First-principles data

MnFeRh4Ga2 (P4/mmm) | DFT (r2SCAN) (remark: metallic, and in good metals electrons carry most of the heat) | B/G ratio: 2.01 | longitudinal speed of sound: 5.87 km/s | transverse speed of sound: 3.21 km/s | average speed of sound: 3.58 km/s | Debye temperature: 447 K | lower limit of lattice thermal conductivity: 1.2 W/m-K
VSe (vanadium(II) selenide) (P6<sub>3</sub>/mmc) | DFT (r2SCAN) (remark: not the ground state) | cell volume per atom: 19.3 Å^3/atom; vs observed: volume 16.59 Å³/atom (diffraction)
Ag<sub>2</sub>CdSiSe<sub>2</sub>S<sub>2</sub> (C2) | DFT (r2SCAN) | average longitudinal optical (LO) phonon energy: 26 meV
V2SiB2O10 (C2) | r2SCAN+U | crystallographic density D<sub>x</sub>: 2.45 g/cm^3 | ΔE vs. competing phases: 25 meV per atom
Ag<sub>2</sub>CdSiS<sub>4</sub> (I-42m) | PET-OMat-S (machine-learned potential) | lowest zone-center optical phonon frequency (negative if imaginary): 39.37 cm⁻¹ | average κ<sub>L</sub> at 300 K: 0.647 W/m-K | κ<sub>L</sub> perpendicular to c at 300 K: 0.682 W/m-K | lattice thermal conductivity κ<sub>L</sub> along c at 300 K: 0.576 W/m-K | orientation-averaged phonon thermal conductivity at 300 K for isotopically pure material: 0.648 W/m-K
cubic Au(100) on a cubic FeRh(110) substrate, fit 2 | r2SCAN+rVV10 | W<sub>sep</sub>: 3.24 J/m² | closest atomic contact across the interface: 2.68 Å | work function difference (Au minus FeRh): 0.274 eV
K<sub>4</sub>SrP<sub>2</sub>S<sub>8</sub> (Ibam) | r2SCAN+rVV10 shifted to the HSE06 gap | threshold energy for direct absorption of 1 per micrometer: 4.16 eV | computed blueshift of the absorption onset from the bandgap: 0.13 eV | threshold energy for direct absorption of 10 per micrometer: 4.43 eV | direct absorption coefficient at 589 nm: 0.00 per μm | η<sub>max</sub> of an ideal 0.5 μm thick solar cell (direct transitions only): 0.0 %
YRuRh<sub>2</sub>Ga<sub>4</sub> (R-3m) | DFT (r2SCAN) | real part of the relative permittivity at 633 nm: -0.57 | dielectric loss factor ε″ at 633 nm wavelength: 19
PbZr<sub>x</sub>Ti<sub>1−x</sub>O<sub>3</sub> (x = 0.75)/KTaO<sub>3</sub>, strained to Sr<sub>0.5</sub>Pb<sub>0.5</sub>HfO<sub>3</sub> (001) | a dielectric-dependent hybrid + SOC (remark: this method failed a lab check: barrier for electrons) | CBO (KTaO<sub>3</sub> relative to PbZr<sub>0.75</sub>Ti<sub>0.25</sub>O<sub>3</sub>): -0.497 eV
K4LiRh3O8 (R-3m) | DFT (r2SCAN) | principal EFG component V<sub>zz</sub> at the Li site: 0.142 ×10²¹ V/m² | lithium electric field gradient (EFG) asymmetry parameter: 0.07 | Li quadrupolar coupling magnitude: 0.137 MHz | Li NQR frequency ν<sub>NQR</sub> (highest line): 0.069 MHz | principal EFG component V<sub>zz</sub> at the Rh site: -4.13 ×10²¹ V/m² | rhodium electric field gradient (EFG) asymmetry parameter: 0.84
NiGeO3 (R-3) | r2SCAN+U and HSE06 | vibrational frequency with the highest IR intensity: 499 cm⁻¹ | integrated IR intensity (strongest peak): 1205 km/mol | total IR intensity: 3329 km/mol | maximum polar-mode LO frequency ω<sub>LO</sub>: 728 cm⁻¹
Al<sub>4</sub>SiC<sub>4</sub> (P6<sub>3</sub>mc), Ti at the Al position, growth environment in which the defect forms most readily, lattice site 2b (1/3, 2/3, 0.08) | r2SCAN with HSE06 band edges (remark: further charges may be stable) | midgap formation energy: 0.98 eV
Ca<sub>2</sub>MnO<sub>3</sub> (R3m) | DFT (r2SCAN) | cell volume per atom: 13.7 Å^3/atom
NdSeF (P4/nmm), hole carriers | r2SCAN + SOC | S at carrier concentration 1e+18 cm⁻³ and T = 300 K: 464 μV K⁻¹ | S at carrier concentration 1e+19 cm⁻³ and T = 300 K: 271 μV K⁻¹ | S at carrier concentration 1e+20 cm⁻³ and T = 300 K: 104 μV K⁻¹ | S at carrier concentration 1e+21 cm⁻³ and T = 300 K: 30 μV K⁻¹
Y<sub>2</sub>Fe<sub>17</sub>C<sub>3</sub> (R-3m) | r2SCAN + SOC | anisotropy constant K: -0.74 MJ/m³ | magneto-crystalline anisotropy energy E<sub>MCA</sub>: -0.075 meV per magnetic atom | spin magnetization: 1.78 T; vs observed: Y2Fe17C3 (phase not stated): magnetic anisotropy constant -0.3 MJ/m³, saturation magnetisation 1.26 T
Ca<sub>2</sub>ZnGa<sub>7</sub> (P-4m2) | DFT (r2SCAN) | Ga–Ga nearest-neighbor distance: 2.45 Å | nearest-neighbour Zn–Ga distance: 2.57 Å | nearest-neighbour Ca–Ga distance: 3.24 Å
Ti<sub>6</sub>NbNi<sub>5</sub> (Cmmm) | DFT (r2SCAN) | principal EFG component V<sub>zz</sub> at the Nb site: 1.45 ×10²¹ V/m² | niobium electric field gradient (EFG) asymmetry parameter: 0.52 | Nb quadrupolar coupling magnitude: 11.3 MHz | Nb NQR frequency ν<sub>NQR</sub> (highest line): 1.83 MHz
Fe<sub>2</sub>InO<sub>4</sub> (Cm) | r2SCAN+U | ΔE<sub>hull</sub>: 61 meV per atom | crystallographic density D<sub>x</sub>: 5.83 g/cm^3
VWAs<sub>4</sub> (Cm) | r2SCAN + SOC | spin magnetization: 0.08 T
half-Heusler NbRuSb (F-43m), Te on Sb's site | r2SCAN with HSE06 band edges (remark: further charges may be stable) | donor level (1+/0) above E<sub>v</sub>: 1.01 eV | donor level (1+/0) below E<sub>c</sub>: 0.00 eV
Sr<sub>4</sub>Ca<sub>2</sub>Cd<sub>3</sub>Sb<sub>6</sub> (Pm) | r2SCAN+rVV10 | crystallographic density D<sub>x</sub>: 5.28 g/cm^3 | ΔE vs. competing phases: 39 meV per atom | cohesive energy: 3.17 eV atom⁻¹
LiTiRhSn (F-43m), on the lattice of LiZrRhSn | MACE-MPA-0 (machine-learned potential) | B<sub>0</sub>: 85 GPa
C<sub>14</sub>H<sub>9</sub>ClF<sub>2</sub>O<sub>2</sub>S (P-1) | r2SCAN+rVV10 | ΔE<sub>hull</sub>: 309 meV per atom | cohesive energy: 5.09 eV atom⁻¹ | crystallographic density D<sub>x</sub>: 1.64 g/cm^3
(010) Sc<sub>3</sub>Ni<sub>2</sub>Si<sub>3</sub> surface (Cmcm), terminated by 2 Sc over 2 Si | DFT (r2SCAN) | surface energy: 1.31 J/m²
SrCaSn2O6 (P4/mmm) | hybrid DFT (HSE06) | strong-absorption onset (α = 10 μm⁻¹): 5.522 eV | optical reflectance for 589 nm light: 9.427 % | refractive index at a wavelength of 589 nm: 1.886 | imaginary refractive index (589 nm): 0.000 | refractive index at a wavelength of 193 nm: 2.231 | imaginary refractive index (193 nm): 0.198
Sr3SnGe3 (Cmcm) | DFT (r2SCAN) | unscreened Drude plasma frequency ħω_p: 2.13 eV | minimum Drude plasma frequency over polarization directions: 1.65 eV | lowest plasmon excitation energy: 12.38 eV | absorptance averaged over the solar spectrum in the opaque limit: 52 % | fraction of daylight transmitted by a 10-nm-thick film: 25 % | width of the hyperbolic region: 0.00 eV
SrLuCuS<sub>3</sub> (Cmcm), Cu on the Lu site | r2SCAN with HSE06 band edges (remark: further charges may be stable) | double acceptor level (1-/2-) above E<sub>v</sub>: 0.99 eV | double acceptor level (1-/2-) below E<sub>c</sub>: 1.28 eV
montroydite (mercury oxide), (011) surface | r2SCAN+rVV10 | surface energy: 0.50 J/m²
La<sub>5</sub>Ag<sub>4</sub>Sn (P4/mmm) | DFT (r2SCAN) | net spin moment with SOC: 0.58 μB per formula unit
Ca<sub>2</sub>RhVO<sub>6</sub> (P2<sub>1</sub>/c) | DFT (r2SCAN) | computed E<sub>g</sub>: 0.61 eV
SnS2 (I-42d) | DFT (r2SCAN) | cell volume per atom: 28.8 Å^3/atom
PtAgAu<sub>2</sub> (P4/mmm) | DFT (r2SCAN) | mean Bader charge on platinum atoms: -0.20 e | mean Bader charge on silver atoms: 0.34 e | mean Bader charge on gold atoms: -0.07 e